DFT results

orthorhombic HfGe [Cmcm] / r²SCAN / average volume per atom: 19.1 Å^3/atom
rhombohedral In2O3 / HSE06 / calculated energy gap: 2.74 eV [experiment: optical gap 3.08 eV (rhombohedral (corundum-type), from the matched diffraction card and hexagonal indexing, powder, UV-visible absorption)]
cubic Ba8Ge [Fm-3m] / r²SCAN / spectral width of the transparent region above the lowest plasmon frequency: 0.00 eV / width of the photon-energy range with indefinite permittivity: 0.00 eV / CIELAB chroma: 8 / CIELAB lightness: 76 / CIE a*: -5 / b* color value (+ yellow, − blue): -6
RbTiCl3 [Cmcm] / r²SCAN+rVV10 / average volume per atom: 25.4 Å^3/atom
hexagonal ordered Si0.5Sn0.5 [P-6m2] / GW (G0W0 from PBE) (remark: doubtful: the step to a band edge, which was taken from another method's bands, may not hold here) / calculated energy gap: 0.49 eV
Ca2NiN2 [I4/mmm] / r²SCAN / ρ: 3.62 g/cm3 / E_compound − E_competing phases: -55 meV/atom / atomization energy per atom: 4.53 eV per atom
rhombohedral CuLiO2 [R-3m], double counting: following, kelvin: 600 / PBEsol+DMFT at 600 K / percentage of magnetic-ion-derived states at the poorer edge of the DMFT gap Eg, reported as 0 if Eg is zero or set by a wide band: 39 %
ilmenite-type SnMnO3 / r²SCAN / largest atomic magnetic moment: 4.15 Bohr magnetons / net magnetization: 0.00 T / E(lowest non-FM order) − E(FM): -20 meV per magnetic atom
rhombohedral Au3Na2RbP2 [R-3m] / r²SCAN+rVV10 / formation energy: -0.48 eV per atom
rhombohedral Al2Li3 [R-3m], lattice fixed to that of Li3In2 / PBE / N(E) within ~0.2 eV of EF: 0.230 states/eV per atom
CaIBr [Imma] / r²SCAN+rVV10 / formation energy: -2.03 eV per atom
B6N5P [R32] / rev-vdW-DF2 / a: 4.573 angstrom / c lattice constant: 20.47 angstrom / ρ: 2.229 g/cm3 / avg. NN distance rNN: 1.501 angstrom / shortest center-to-vertex distance in the B coordination polyhedron: 1.425 angstrom / longest B bond length in the first coordination shell: 1.525 angstrom
trigonal AlCuCl4 [P3121] / HSE06 / calculated energy gap: 4.56 eV [experiment: AlCuCl4 (P-42c): optical gap 4.3 eV (powder, diffuse reflectance edge)]
rhombohedral BGaP2 [R3m] / HSE06@PBE / calculated smallest direct gap: 2.099 eV
tetragonal ordered In0.5Al0.5P [P-4m2], ε_biax = +2.4% in the (100) plane, all other strains zero / PBE / conduction-band effective mass: 0.13 m_e
cubic Rb2Se, +0.8% (110) biaxial strain / r²SCAN+D3(BJ)-ATM / average volume per atom: 42.9 Å^3/atom [experiment: unstrained Rb2Se (Fm-3m): volume 42.97 Å³/atom (diffraction)]